Computed values

- Sr2VWO6 (space group C2/m): r2SCAN+U E$_{form}$ -2.9 eV per atom
- 211 MAX phase vanadium aluminum carbide: revPBE+D3 E$_{form}$ -0.5 eV per atom; vs experiment: formation enthalpy = -188 kJ/mol (at 298 K, from a reaction's equilibrium temperature)
- K$_{4}$La$_{3}$BiO$_{8}$ (space group R$\bar{3}$m): DFT (r2SCAN) E$_{form}$ -2.5 eV per atom
- BaPd$_{2}$GeAs (space group I4/mmm): DFT (r2SCAN) E$_{form}$ -0.8 eV per atom
- Ca3Cu3Al8 (space group C2/m): DFT (r2SCAN) E$_{form}$ -0.3 eV per atom
- Ti$_{3}$Cr$_{2}$ (space group I4/mmm): optB88-vdW (remark: doubtful: it includes the strain energy of another functional's geometry) E$_{form}$ 0.1 eV per atom
- Ag$_{3}$Y$_{6}$Al$_{2}$In (space group Immm): DFT-PBEsol E$_{form}$ -0.4 eV per atom
- Zn$_{2}$SbPO$_{6}$ (space group Cmcm): hybrid DFT (HSE06) (remark: doubtful: it includes the strain energy of another functional's geometry) E$_{form}$ -1.8 eV per atom
- ZrMnGe (space group Pnma): DFT (r2SCAN) E$_{form}$ -0.7 eV per atom
- Pb3Cd2Te5 (space group R-3m): DFT (r2SCAN) E$_{form}$ -0.5 eV per atom
- SrNpZrO$_{6}$ (space group P$\bar{3}$1c): r2SCAN+U E$_{form}$ -3.3 eV per atom
- Ti$_{2}$TaVC$_{4}$ (space group P2/m): DFT (r2SCAN) E$_{form}$ -0.9 eV per atom
- CaNi$_{4}$C (space group P6/mmm): DFT (r2SCAN) E$_{form}$ -0.1 eV per atom
- NaAcSn$_{2}$Br$_{8}$ (space group P2/m): r2SCAN+rVV10 E$_{form}$ -1.4 eV per atom
- LaRuSn2 (space group Cmcm): DFT (r2SCAN) E$_{form}$ -0.5 eV per atom